First-principles data

Compound	Symmetry	System	Functional	Volume per atom [Å^3/atom]	lab value
orthorhombic NiAuIn	Imma	-	PET-OMat-S (machine-learned potential)	18.9	-
cubic K₂CaPbI₆	Fm-3m	-	r²SCAN	48.7	-
hexagonal CsBrCl₂	P6₃/mmc	-	GGA-PBEsol	49.2	-
tetragonal Ta₂Au₂Ge	P4/m	-	r²SCAN	17.3	-
orthorhombic Na₂ScF₅	Immm	P = 6 GPa	GGA-PBEsol	12.9	-
B2 IrAl	Pm-3m	(110) biaxial strain, ε = +2.25%	r²SCAN+rVV10	13.7	-
rhombohedral SrCaNCl	R3m	-	PET-OMAD-S (machine-learned potential)	20.3	-
cubic YLa₃O	Pm-3m	-	GGA-PBEsol	26.4	-
HfZrGe2	R-3m	-	r²SCAN	20.2	-
trigonal Nb₂In₇N	P-3m1	-	r²SCAN	21.8	-
tetragonal TaMo₃	P4/nmm	-	r²SCAN	16.2	-
MoV	Pm-3m	-	HSEsol	13.8	-
monoclinic AgZnGaS₃	Cm	-	r²SCAN	20.9	-
rhombohedral Cs₄EuMg₃F₁₂	R-3m	-	r²SCAN	17.6	-
γ-Ge3N4	Fd-3m	-	r²SCAN	9.9	-
monoclinic Na₃Ce₂PuS₆	C2/m	-	r²SCAN	24.6	-
hexagonal La₃HfBi₅	P6₃/mcm	-	r²SCAN+rVV10	30.1	volume = 29.77 Å³/atom (293 K, diffraction)
monoclinic FeIBr₅	C2/c	-	r²SCAN+U+rVV10	34.0	-
Sc4Ga3Sn	Imm2	-	r²SCAN	20.9	-
monoclinic Ta₅NbC₄	C2/m	-	r²SCAN	12.9	-
orthorhombic TiMo₂Si₆	C222	-	PET-MAD-S 1.6 (machine-learned potential)	13.4	-
trigonal Rb₃Li₂HgF₈	P-3m1	-	r²SCAN	17.0	-
Zr3TiNi4In2Sb2	C2	-	r²SCAN	18.6	-
orthorhombic PtPd₇	Cmmm	under uniaxial strain of +3% in the [001] direction	EAM (force field)	14.8	-